Simulation summary

crystal & symmetry & case & theory & remark & result & expt. \\
\hline
Mo4 N5 Y1 & No. 6 & - & r2SCAN meta-GGA & - & computed E$_{gap}$ 0.00 eV & - \\
Fe3 Ni7 & No. 12 & - & PBEsol+DMFT & - & maximum dynamically screened moment of a d shell in the paramagnetic state 2.545 μ_B; maximum short-time (τ = 0) d-shell moment 2.759 μ_B & - \\
ScTaPt6 & P4/mmm & - & r2SCAN meta-GGA & - & shortest Pt–Pt distance 2.77 Å; nearest-neighbour bond length d(Ta–Pt) 2.77 Å; nearest-neighbour bond length d(Sc–Pt) 2.81 Å & - \\
Na1 Nb4 O17 P2 Tl3 & No. 40 & - & r2SCAN meta-GGA & - & conduction-band effective mass 1.60 mₑ & - \\
Cu1 Ni3 & No. 123 & - & mBEEF & - & magnetic moment per atom 0.48 μB/atom & - \\
Ag1 As1 Fr2 & No. 63 & - & r2SCAN+rVV10 shifted to the HSE06 gap & - & computed excess of the optical onset over the energy gap 0.49 eV; E$_{onset}$ (direct absorption, α = 10/μm) 2.08 eV; direct contribution to the absorption coefficient at 589 nm 11 per μm; maximum theoretical PV efficiency for a 0.5-micrometer-thick absorber (direct absorption only) 21.3 % & - \\
Cu2 Pd8 Sb1 & No. 12 & - & r2SCAN meta-GGA & - & nearest-neighbour bond length d(Pd–Cu) 2.58 Å; nearest-neighbour bond length d(Pd–Sb) 2.68 Å & - \\
Al5 Au3 Mg2 & No. 36 & - & r2SCAN meta-GGA & - & Fermi-level DOS including spin-orbit effects 0.25 per eV per atom & - \\
B2 Fe1 & No. 62 & - & GGA-PBEsol & - & modulus of elasticity in shear 249 GPa; E-modulus 597 GPa & - \\
O8 Pb1 Sn1 W2 & No. 4 & - & r2SCAN+rVV10 & - & computed E$_{gap}$ 3.90 eV & - \\
ferroelectric BaAl$_2$O$_4$ & - & - & HSE06 hybrid DFT & - & computed E$_{gap}$ 5.80 eV & optical gap 6.5 eV (roughly, at 10 K, by ultraviolet excitation spectroscopy, on a powder) \\
Ca1 Sn1 Sr1 & No. 62 & - & r2SCAN + spin-orbit coupling & The undoped crystal's own electrons and holes change the coefficient by 10 μV/K or more up to 10¹⁸ per cm³ at 600 K and up to 10¹⁹ at 900 K, and the second set's often at heavier doping and lower temperature too. Those values, of which some even have their sign reversed, hang on the gap, and on giving electrons and holes the same relaxation time. r2SCAN usually makes a gap too narrow. HSE06 gives these bands a gap of 0.64 eV & undoped electrical conductivity over relaxation time along the c axis at 300 K 1.4e-05 ×10¹⁸ per Ω m s; undoped electrical conductivity over relaxation time along the c axis at 600 K 0.0097 ×10¹⁸ per Ω m s; undoped electrical conductivity over relaxation time along the c axis at 900 K 0.13 ×10¹⁸ per Ω m s & - \\
one-dimensional long-period superstructure PdCu$_3$ & No. 123 & - & r2SCAN meta-GGA & - & C$_{11}$ 213 GPa; C$_{12}$ 142 GPa; C$_{13}$ 151 GPa; C$_{33}$ 209 GPa; C$_{44}$ 92.8 GPa; C$_{66}$ 76.9 GPa & - \\
L10 MnGa & No. 123 & - & r2SCAN+DMFT at 600 K with a fixed double counting, paramagnetic & - & gap in the paramagnetic DMFT spectral function 0.0 eV; max. local √⟨m_z²⟩ (DMFT) 3.19 μ_B; maximum single-axis long-lived local moment of the paramagnetic phase from DMFT 2.85 μ_B & - \\
film of AlB$_2$ (10$\bar{1}$1) on NbC (100) & - & - & r2SCAN+rVV10 & - & work of separation per unit area 1.84 J/m2; shortest nearest-neighbor distance across the interface 1.63 Å; ΔΦ (AlB$_2$ relative to NbC) 0.85 eV & - \\
CsLi2AcBi2 & P-3m1 & - & r2SCAN+rVV10 & - & nearest-neighbour bond length d(Li–Bi) 2.85 Å; nearest-neighbour bond length d(Ac–Bi) 3.49 Å; nearest-neighbour bond length d(Cs–Li) 3.94 Å & - \\
wurtzite MgTe & - & H interstitial defect & r2SCAN, against HSE06's band edges & - & donor level below the CBM 1.75 eV; E$_A$ − E$_V$ 1.56 eV; depth of the defect's deepest level from the nearer band edge 1.56 eV; formation energy of interstitial H⁺ with the Fermi level at the valence band maximum 0.54 eV & - \\
Nb2 O10 Ti1 U1 & No. 70 & - & r2SCAN meta-GGA & - & Bader partial charge averaged over U sites 3.06 e; Bader partial charge averaged over Ti sites 2.42 e; Bader partial charge averaged over Nb sites 2.86 e; Bader partial charge averaged over O sites -1.12 e & - \\
Al6 Ge5 & No. 167 & C dopant on a Ge site, site 12c at 0 0 0.14, in the growth that favours it most & r2SCAN with HSE06 band edges & - & formation energy at the VBM for charge state 0 1.90 eV; formation energy at the VBM for charge state -1 2.81 eV; formation energy at the VBM for charge state -2 3.81 eV & - \\
Pd3 Ti2 & No. 63 & - & r2SCAN meta-GGA & - & electric field gradient (EFG) V$_{zz}$ at titanium nuclei 1.02 ×10²¹ V/m²; EFG asymmetry parameter η at the Ti site 0.27; modulus of the titanium nuclear quadrupole coupling e²Qq/h 6.07 MHz; highest pure quadrupole resonance frequency of titanium 1.29 MHz & - \\
Br1 F2 Rb1 & No. 166 & -2.25% biaxial strain in the (0001) plane & vdW-DF-cx & - & computed E$_{gap}$ 2.50 eV & - \\
Ca1 Rh2 Sn2 & No. 139 & - & r2SCAN meta-GGA & - & unscreened Drude plasma energy 4.09 eV; lowest principal unscreened plasma frequency 3.60 eV; energy of the lowest-lying plasmon 12.16 eV; −ε$_1$/ε$_2$ at 633 nm 0.05; solar absorptivity of the opaque material 46 %; luminous transmittance T$_{lum}$ for a 10 nm thin film 34 % & - \\
In3 Li1 P2 Te2 & No. 115 & - & DFT-LDA & - & elastic-constant Debye temperature T$_D$ 200.0 K & - \\
ZnTiNb2O8 & P2 & - & HSE06 hybrid DFT & - & κ$_{lat}$ (a axis, 300 K, HSE06 BTE) 3.24 W/mK; lattice thermal conductivity along the b axis at 300 K from the Boltzmann transport equation with HSE06 1.82 W/mK; κ$_L$ along c at 300 K (HSE06, phonon BTE) 4.30 W/mK; phonon mean-free-path at a normalised accumulated thermal conductivity of 0.5 at 300 K (Peierls–Boltzmann equation, HSE06) 9.8 nm; isotropic average of κ$_l$ at 300 K in the absence of isotopic disorder (HSE06 Boltzmann transport calculation) 3.13 W/mK; four-phonon scattering rate normalized to the total rate for heat-carrying phonons at 300 K (BTE at the HSE06 level) 13.6 % & - \\
Ca4Hf4O11 & Pm & - & r2SCAN meta-GGA & - & C$_{11}$ 264 GPa; C$_{12}$ 76.9 GPa; C$_{13}$ 114 GPa; C$_{22}$ 232 GPa; C$_{23}$ 80.0 GPa; C$_{33}$ 314 GPa & - \\
Ag2 Ba1 In10 & No. 69 & - & r2SCAN meta-GGA & - & (ρλ)_max (worst transport axis) 20.4 ×10⁻¹⁶ Ω m² & - \\
Ba2SrSeO6 & Fm-3m & - & PET-OMat-S+D3(BJ) (machine-learned potential) & - & cell volume per atom 14.9 Å³ per atom & - \\
Ag1 Au2 Na3 Se3 & No. 12 & - & r2SCAN meta-GGA & - & electronic dielectric permittivity ε$_{el}$ (r2SCAN meta-GGA) 4.89 & - \\
Hf4 Ir2 Mn1 & No. 166 & - & r2SCAN meta-GGA & - & (ρλ)_max (worst transport axis) 15.9 ×10⁻¹⁶ Ω m² & - \\
Cu8 Sc1 Zn4 & No. 139 & - & r2SCAN meta-GGA & - & (ρλ)_max (worst transport axis) 12.7 ×10⁻¹⁶ Ω m² & - \\
Cu1 In1 S4 Si1 & No. 82 & vacancy on the Cu sublattice, in the growth that favours it most & r2SCAN with HSE06 band edges & further charges may be stable & ΔH$_f$ (E$_F$ = E$_{VBM}$ + E$_g$/2) -0.02 eV & - \\
S4 Se2 Sn2 Zr1 & No. 8 & +1.5% biaxial strain in the (010) plane & PET-OMat-S+D3(BJ) (machine-learned potential) & - & min. optical phonon freq. at Γ (imag. as negative) 40.92 cm^-1 & - \\